Simulation summary

NiGeSi2P4 in I-42m / r2SCAN / atomic volume: 18 Å3/atom
potassium thallium plutonium bromide (KTlPuBr6) in No. 163 / r²SCAN+U / atomic volume: 40 Å3/atom
α-Zn3P2 in P42/nmc / PBE / atomic volume: 19 Å3/atom [experiment: volume = 18.59 Å³/atom (diffraction)]
BaSrMg in Imma / PET-MAD-S 1.6 (machine-learned potential) / atomic volume: 47 Å3/atom
B-Ta2O5 in No. 15 / CHGNet 0.3.0 (machine-learned potential) / atomic volume: 12 Å3/atom [experiment: Ta2O5 (Pmmm): volume = 12.73 Å³/atom (diffraction)]
NpBrCl2 in Cc / r²SCAN+U / atomic volume: 35 Å3/atom
Ir2ZnGa in I4/mmm / HSE06 / atomic volume: 14 Å3/atom
Sn2Si5C in No. 156 / r2SCAN / atomic volume: 21 Å3/atom
potassium gallium aluminum bromide (KGaAl2Br8) in No. 148 / r²SCAN+rVV10 / atomic volume: 32 Å3/atom
Y-Pt-Au-In compound Y2PtAuIn4 in No. 38 / r2SCAN / atomic volume: 22 Å3/atom
zinc iron gallium oxide (ZnFeGaO4) in No. 74 / r2SCAN / atomic volume: 11 Å3/atom
Bi2TeSeI2 in No. 6 / r²SCAN+rVV10 / atomic volume: 37 Å3/atom
Pr4Th6H6Se15 in No. 176 / r2SCAN / atomic volume: 22 Å3/atom
calcium lanthanum rhodium oxide (CaLa2RhO6) in No. 148, -1.5% biaxial strain in the (0001) plane / r2SCAN / atomic volume: 13 Å3/atom
cesium rubidium gold phosphide (CsRbAu4P2) in No. 119 / r²SCAN+rVV10 / atomic volume: 32 Å3/atom
scandium hafnium tantalum nitride (Sc2Hf3TaN6) in No. 12 / r2SCAN / atomic volume: 11 Å3/atom
H8TiN2F6 in No. 164 / HSE06+D3 / atomic volume: 8 Å3/atom [experiment: volume = 8.39 Å³/atom (diffraction)]
bismuth scandium selenide (BiSc2Se5) in No. 12 / r²SCAN+rVV10 / atomic volume: 26 Å3/atom
hafnium tantalum telluride (HfTa2Te6) in No. 12 / r²SCAN+rVV10 / atomic volume: 28 Å3/atom
barium titanium oxide (Ba3Ti2O7) in No. 139 / r2SCAN / atomic volume: 14 Å3/atom
IrSi4P4 in P1 / r2SCAN / atomic volume: 17 Å3/atom
KYTeSe in No. 160 / r²SCAN+rVV10 / atomic volume: 32 Å3/atom
C8H12N2O4 in No. 2 / r²SCAN+rVV10 / atomic volume: 9 Å3/atom
NaZr2(AsO4)3 in R-3c / r2SCAN / atomic volume: 16 Å3/atom [experiment: volume = 15.52 Å³/atom (diffraction)]